Simulation summary

- SrMg$_2$P$_2$(11$\bar{2}$0) surface [P$\bar{3}$m1, No. 164], 10.7 Å film: HSE12s calculated bandgap energy 1.98 eV
- ZnTiO$_3$ [Cmc2$_1$, No. 36]: HSE12 calculated bandgap energy 4.61 eV; vs observed: ZnTiO3 (R-3): band gap 3.1 eV
- CdGeZn$_2$O$_4$ [P2/m, No. 10], on the lattice of CdSnZn2O4: r²SCAN calculated bandgap energy 1.03 eV
- Nb2Ru3IrCo2 [Pmm2], at 10 GPa: r²SCAN calculated bandgap energy 0.00 eV
- LiGaAs$_2$O$_7$ [C2, No. 5]: GW (G0W0 from r2SCAN) calculated bandgap energy 6.15 eV
- BaYb$_2$CoO$_5$ [Pnma, No. 62]: HSE06 calculated bandgap energy 3.34 eV
- Ta$_3$Co$_7$FeAl [P3m1, No. 156]: HSE06 calculated bandgap energy 0.00 eV
- Li2Ni2PtO6 [C2/m]: HSE06 calculated bandgap energy 1.85 eV
- Ti$_8$CoAg$_3$ [P4/mmm, No. 123]: r²SCAN calculated bandgap energy 0.00 eV
- Na$_3$Ir$_2$O$_6$ [R$\bar{3}$, No. 148]: HSE06 calculated bandgap energy 0.93 eV
- RbNaPdSb$_2$ [Cmcm, No. 63]: HSE06 calculated bandgap energy 0.00 eV
- BiZn$_2$AlTe$_2$ [P3m1, No. 156]: G0W0 with spin-orbit coupling calculated bandgap energy 0.83 eV
- V3B2 [P4/mbm], -1.6% biaxial strain in the (001) plane: vdW-DF-cx calculated bandgap energy 0.00 eV; vs observed: unstrained V3B2 (P4/mbm): band gap 0 eV (metallic, no gap)
- La$_3$Ni$_4$Si$_2$(010) surface [C2/m, No. 12], 6.0 Å film: HSE06 calculated bandgap energy 0.00 eV
- MnFe3V2(PO4)6 [P1]: r2SCAN+U calculated bandgap energy 1.49 eV
- LaCeO$_2$Te [I4mm, No. 107]: HSE06 calculated bandgap energy 2.72 eV
- CaGeI$_4$ [C2/m, No. 12]: HSE06 calculated bandgap energy 3.03 eV
- BaLaNiSbO$_6$ [Cm, No. 8], at 2 GPa: GW (G0W0 from HSE06) calculated bandgap energy 4.88 eV
- NaSbTe$_2$ [R$\bar{3}$m, No. 166]: an optimally tuned hybrid with spin-orbit coupling calculated bandgap energy 0.93 eV; vs observed: NaSbTe2 (alloy, Fm-3m): band gap 0.47 eV
- NbMoSe$_4$ [R3m, No. 160], at 1.5 GPa: r2SCAN+rVV10 calculated bandgap energy 0.00 eV
- Nb2SiSTe [P3m1]: TASK calculated bandgap energy 0.00 eV
- CoAu2F8 [C2/m]: HSE06 calculated bandgap energy 0.00 eV
- Fe8N [I4/mmm]: r²SCAN calculated bandgap energy 0.00 eV
- CsLi$_4$BaSrLaAl$_{12}$N$_{16}$ [I$\bar{4}$, No. 82]: DD-r2SCANH with spin-orbit coupling calculated bandgap energy 4.45 eV